DFT results

crystal, space group, case, method, remark, result, measured
MgIr3In2, P4/mmm, -, r²SCAN, "metallic, and in good metals electrons carry most of the heat", bulk modulus divided by modulus of rigidity 2.13; longitudinal wave speed c_L 4.61 km/s; transverse elastic wave velocity v_t 2.48 km/s; average sound velocity 2.77 km/s; Debye temperature T_D 326 K; κ_min 0.84 W m-1 K-1, -
stannite-type Cu2ZnGeSe4, -, "(100) biaxial strain, ε = -1%", r²SCAN, -, volume 21.6 Å³ per atom, unstrained Cu2ZnGeSe4 (I-42m): volume = 21.73 Å³/atom (diffraction)
monazite-type LaAsO4(0 1 1) surface, P21/c, "O-terminated, with O and LaAs beneath, from the bulk band edges", r²SCAN, -, surface electron affinity χ 2.48 eV, -
KMnScTe3, Cmcm, -, r2SCAN+rVV10, -, "m_h* along a 0.33 mₑ; c-axis hole effective mass 1.6 mₑ; b-axis hole mass m_h,b 2.2 mₑ", -
Ba2HfS2Se2, I4/mmm, "+2.4% biaxial strain in (001), no Poisson relaxation", PET-OMat-S (machine-learned potential), -, frequency of the lowest Γ-point optical mode (negative values denote imaginary frequencies) 34.76 cm^-1, -
SnS2, R-3m, "two-dimensional crystal, 3 layers thick", HSE06+D3, -, cleavage energy 0.22 J/m², -
Ni3PdPt4Pb4, I4mm, "(100) biaxial strain, ε = +3%", PBEsol, -, D(E) averaged from about 0.4 eV below to about 0.4 eV above E_F 0.767 states/eV per atom; strain energy per atom 5.937 meV/atom; mean in-plane normal stress in the tension-positive convention 1.703 GPa, -
Ba2ScO3, Immm, uniaxial [001] strain of -0.75%, PBEsol, -, "D(E) averaged from about 0.2 eV below to about 0.2 eV above E_F 0.136 states/eV per atom; strain energy per atom 0.435 meV/atom; σ (uniaxial, tension positive) -1.048 GPa", -
ilmenite FeTiO3, R-3, -, HSE06, -, net spin moment 0.80 μB per atom, -
NpOCl, R-3m, -, r2SCAN+rVV10, -, shortest Np–O bond length 2.36 angstrom; shortest Np–Cl bond length 2.89 angstrom, -
VNiIr2, R-3m, -, r²SCAN, -, calculated bandgap 0.00 eV, -
MoNbAs3, C2/m, -2.4% biaxial strain in the (100) plane, PET-OMAD-S (machine-learned potential), -, strain energy per atom 14.04 meV/atom; mean in-plane normal stress in the tension-positive convention -5.715 GPa, -
orthorhombic MoO3, -, Ta-for-Mo substitution (Ta_Mo), r2SCAN+rVV10 with HSE06 band edges, further charges may be stable, N_unpaired (q = +2) 1; N_unpaired (q = 0) 1; N_unpaired (q = -1) 0.00, -
Na2BaNpCl8, P2/m, -, r2SCAN+U, -, Bader volume averaged over Na sites 10.1 Å^3; Bader volume averaged over Ba sites 28.2 Å^3; Bader volume averaged over Np sites 18.4 Å^3; Bader volume averaged over Cl sites 37.0 Å^3, -
GeSe2, Pbcn, -, r²SCAN, -, calculated density 5.205 g/cc; ⟨d_NN⟩ 2.494 angstrom; lattice parameter a 5.774 angstrom; b lattice parameter 6.946 angstrom; cell length c 7.336 angstrom; avg. NN distance at the Ge site (6 neighbors) 2.849 angstrom, GeSe2 (orthorhombic): density = 4.345 g/cm³
MoZr2Se3Te3, Cm, -, LDA, not the ground state, D(E) averaged from about 0.2 eV below to about 0.2 eV above E_F 0.660 states/eV per atom; spin polarization near E_F 27.71 %; maximum atom-resolved spin moment 0.939 Bohr magnetons, -
RuSbO4, I41md, -, r²SCAN, without LO-TO splitting, maximum zone-center phonon frequency (no LO-TO splitting) 747 cm^-1, -
Sc3CSb, Pm-3m, -, r²SCAN, -, reflectance trough wavelength 480 nm; reflectivity at the dip 30 %, -
SrAu4Zn6, P-6m2, -, r²SCAN, -, ω_p 5.57 eV; √⟨v_F²⟩ 7.44 ×10⁵ m/s; ρ_0 × λ 12.7 ×10⁻¹⁶ Ω m²; lowest plasma frequency ω_p 4.79 eV; ħω_p (max) 6.88 eV; resistivity–mean free path product along the best axis 9.53 ×10⁻¹⁶ Ω m², -
C6H12CaO14P2, P-1, p-type carriers, HSE06 + SOC, "The holes are so heavy that they may hop rather than move in bands, which the calculation assumes", (S²σ/τ)_max at T = 300 K 3.6 ×10¹⁰ W/(m K² s); (S²σ/τ)_max at T = 600 K 2.5 ×10¹⁰ W/(m K² s); (S²σ/τ)_max at T = 900 K 1.8 ×10¹⁰ W/(m K² s), -
Ti3Pd3GeSi2, P-62m, -, r²SCAN, -, DOS at E_F 0.53 per eV per atom, -
Ti3NbN5, Cmcm, -, r²SCAN, -, volume 10.4 Å³ per atom, -
SrMg3(P2O7)2, P21/c, at T = 600 K, r²SCAN, -, phonon frequency below which 50% of the heat is carried for a grain size of 100 nm 72 cm^-1; phonon frequency below which 90% of the heat is carried for a grain size of 100 nm 257 cm^-1, -
C10H2F6, P21/c, -, r2SCAN+rVV10, -, energy above the convex hull 301 meV/atom; atomisation energy per atom 5.48 eV atom⁻¹; calculated density 2.07 g/cc, -
SrSc2S4, Pnma, "neutral vacancy on the S sublattice (V_S), 4c site (0.38, 0.25, 0.53), under S-rich conditions", r²SCAN, -, formation energy without structural relaxation 4.71 eV, -
Sr12Co4MnGa6RhAs6O18, C222, -, PBEsol, -, volume 14.7 Å³ per atom, -
NaCeSe2, R-3m, -, r2SCAN+rVV10 and HSE06, -, high-frequency relative permittivity 5.30; ionic contribution to the dielectric constant 7.24; RI 2.30; refractive index anisotropy (Δn) 0.253; R (below E_g) 0.155; electronic polarizability volume 15.4 Å³ per formula unit, -
SrPb4Se5, Immm, -, r2SCAN+rVV10 shifted to the HSE06 gap, -, index of refraction for a-polarized light (589 nm) 4.50; n_b(589 nm) 4.95; index of refraction along c at a wavelength of 589 nm 4.30, -
PbU2S5, P21/c, -, r²SCAN, -, energy above the convex hull 0.0 meV/atom; atomisation energy per atom 5.11 eV atom⁻¹; calculated density 7.52 g/cc; SOC-corrected formation energy -1.509 eV atom⁻¹, PbU2S5 (orthorhombic): density = 7.65 g/cm³ (experimental density)
Al4V2O11, R32, -, r2SCAN+D4, -, calculated density 3.52 g/cc, -
Al2SbAs, I-42d, -, "AMSET without the carriers' screening of phonons (r2SCAN's bands fitted to HSE06's, with spin-orbit coupling)", -, Fröhlich scattering fraction for holes in the impurity-free crystal at 600 K 86 %; AMSET peak σS² along the most favorable axis divided by σS² along the least favorable axis at equal p-type doping and 600 K 1.0; doping-optimised p-type AMSET power factor along the most favourable axis at 600 K 29.8 μW/(cm K²); p-type conductivity at p = 10¹⁹ cm⁻³ and 600 K (AMSET) 76 S/cm; μ_p from AMSET at 600 K and 10¹⁹ holes/cm³ 48 cm² V⁻¹ s⁻¹, -
BaVS3, Cc, -, r²SCAN, -, energy above the convex hull 6 meV/atom; atomisation energy per atom 4.78 eV atom⁻¹; calculated density 3.98 g/cc, "BaVS3 (hexagonal, P63/mmc): density = 4.28 g/cm³ (X-ray diffraction)"